DFT results

Within GGA-PBEsol, ZrTiN2 [P-6m2] is found to have a volume of 10.6 Å3/atom.
Within r²SCAN+rVV10, Ge₄AsTe₅ [C2/m] is found to have a volume of 27.3 Å3/atom.
Ca2ThN4 [C2/m] was studied in GGA-PBEsol, where its volume equals 14.6 Å3/atom.
ZrGeTe3Se [P21/m] was studied in r²SCAN, where its volume equals 31.7 Å3/atom.
Within GGA-PBEsol, Sr₂ZrNbO₆ [P2₁/c] is found to have a volume of 13.3 Å3/atom.
calcium titanate [R3c] was studied in GGA-PBEsol, where its volume equals 11.2 Å3/atom. Experimentally, CaTiO3 (Pnma) has a volume of 11.18 Å³/atom (diffraction).
FeNi₃Be₃Si [R3] was studied in GGA-PBEsol, where its volume equals 9.5 Å3/atom.
Within r²SCAN, PtCu3 [Pm-3m] (+1.2% uniaxial strain along [001]) is found to have a volume of 12.5 Å3/atom.
Pr₂Pt₂Te [R-3m] was studied in r²SCAN+rVV10, where its volume equals 27.2 Å3/atom.
Within PET-OMAD-S (machine-learned potential), wurtzite aluminum nitride [P6₃mc] (under an applied pressure of 20 GPa) is found to have a volume of 9.6 Å3/atom. Measurements on AlN (P63mc) at ambient pressure find a volume of 10.43 Å³/atom (diffraction).
Tl₂SiP₂ [Ibam] was studied in r²SCAN, where its volume equals 25.6 Å3/atom.
LiCl·6H₂O [P-4] was studied in r²SCAN+D3, where its volume equals 7.9 Å3/atom.
Within r²SCAN, γ-lanthanum (without spin polarization) is found to have a volume of 38.3 Å3/atom. As measured, La (Fm-3m) has a volume of 37.30 Å³/atom (diffraction).
cubic cesium cadmium chloride (under an applied pressure of 1.5 GPa) was studied in PET-OMat-S (machine-learned potential), where its volume equals 29.0 Å3/atom. As measured, CsCdCl3 (Pm-3m) at ambient pressure has a volume of 28.12 Å³/atom (diffraction).
Within r²SCAN+rVV10, LiF₂ [C2/m] is found to have a volume of 10.8 Å3/atom.
Within PET-OMAD-S (machine-learned potential), zincblende aluminum arsenide (under uniaxial strain of +0.8% in the [001] direction) is found to have a volume of 23.0 Å3/atom. Experimentally, unstrained AlAs (F-43m) has a volume of 22.67 Å³/atom (diffraction).